| crystal | space group | case | theory | remark | highest-frequency Γ mode without LO–TO splitting [1/cm] | experiment |
|---|---|---|---|---|---|---|
| L12 InPt3 | - | biaxially strained by +1.6% in the (111) plane, cell otherwise fixed | HSE06 | without LO-TO splitting | 172 | - |
| aluminium diboride (AlB2) | #191 | - | PBEsol | without LO-TO splitting | 992 | highest zone-centre phonon = 980 cm⁻¹ (hexagonal AlB2-type, Raman scattering) |
| AuPd3 | #139 | under 2 GPa pressure | HISS | doubtful: it relaxed to a cell whose proportions differ from the given one's by over 8%; without LO-TO splitting | 202 | - |
| AgSbS2 | Pnma | - | r2SCAN+rVV10 | without LO-TO splitting | 338 | - |
| Mg3Y3PtCu2 | P-62m | - | SevenNet-l3i5 (machine-learned potential) | without LO-TO splitting | 237 | - |
| MgLuZn | P-62m | - | PBEsol | without LO-TO splitting | 271 | - |
| ScAg3As2O8 | C2/m | at 8 GPa | HSE06 | without LO-TO splitting | 910 | - |
| GdInO3 | Pnma | - | r2SCAN | without LO-TO splitting | 618 | GdInO3 (P63cm): highest zone-centre phonon = 607 cm⁻¹ (powder, Raman scattering) |